DFT results

Q: What does HSE06 give for the barium bismuth copper oxide Ba$_4$Bi$_3$CuO$_{12}$ (space group Im-3m, #229)?
A: The calculated bandgap energy is 0.0 eV.

Task: estimate the r²SCAN result for double perovskite Ca$_2$AlTaO$_6$.
Answer: calculated bandgap energy 4.8 eV

Task: estimate the HSE06 result for the barium lutetium oxide Ba$_4$Lu$_6$O$_{13}$ (space group Iba2, #45).
Answer: calculated bandgap energy 3.8 eV

Q: What does PBE0 give for LiSi2N3 (space group Cmc21)?
A: The calculated bandgap energy is 7.3 eV.
When it is measured, the optical gap is 6.4 eV (the energy of exciton creation, at an unstated temperature, by diffuse reflectance).

Q: What does r²SCAN+rVV10 give for the calcium titanium sulfide CaTi$_8$S$_{16}$ (space group P-3m1, #164)?
A: The calculated bandgap energy is 0.0 eV.

Q: What does TASK give for tetragonal SrTiO$_3$ (ε = +2% along [100], all other strain components zero)?
A: The calculated bandgap energy is 2.6 eV.
As measured, unstrained SrTiO3 (perovskite, I4/mcm) has a band gap of 3.26 eV (single crystal, 3 K, optical absorption).

Q: What does HSE06 give for melilite-type Ba$_2$MnGe$_2$O$_7$?
A: The calculated bandgap energy is 3.6 eV.

Q: What does HSE06 give for Mg$_8$Hg$_2$AlMoTe$_{12}$ (space group P1, #1)?
A: The calculated bandgap energy is 0.9 eV.

Task: estimate the r²SCAN+rVV10 result for the zirconium tin oxide ZrSnO$_3$ (space group R-3, #148).
Answer: calculated bandgap energy 2.4 eV

Task: estimate the PBEsol result for Ta2MnPd9 (space group I4/mmm) (I4/mmm order with 67% unlike pairs) (remark: not the ground state).
Answer: calculated bandgap energy 0.0 eV

Q: What does HSE06+D3(BJ) give for HfSn$_3$SSe$_7$ (space group P3m1, #156) (biaxial ε$_∥$ = +1.2%, (0001) plane)?
A: The calculated bandgap energy is 1.0 eV.

Q: What does HSE06 give for the cesium gold tin sulfide Cs$_2$Au$_2$SnS$_4$ (space group Fddd, #70)?
A: The calculated bandgap energy is 3.0 eV.

Q: What does r²SCAN give for Y$_6$ON$_5$ (space group C2/m, #12)?
A: The calculated bandgap energy is 0.0 eV.

Q: What does r²SCAN+rVV10 give for RbKAs2S4 (space group C2)?
A: The calculated bandgap energy is 2.0 eV.

Q: What does BLYP+D3 give for ordered Cd$_{0.75}$Mg$_{0.25}$S$_{0.5}$Te$_{0.5}$ (space group Pmm2, #25) (biaxial ε$_∥$ = +1.6%, (100) plane)?
A: The calculated bandgap energy is 0.9 eV.

Task: estimate the CAM-B3LYP result for Rb3KZn2Pb2 (space group Pm) (-2.25% biaxial strain in the (001) plane, other dimensions held).
Answer: calculated bandgap energy 2.7 eV